In the gas phase, Gd has a first ionization potential of 6.15 eV as a free atom.

The first ionization potential of Ga is 6.00 eV.

The first ionization potential of Sb is 8.61 eV.

What is the first ionization potential of N? It is 14.53 eV.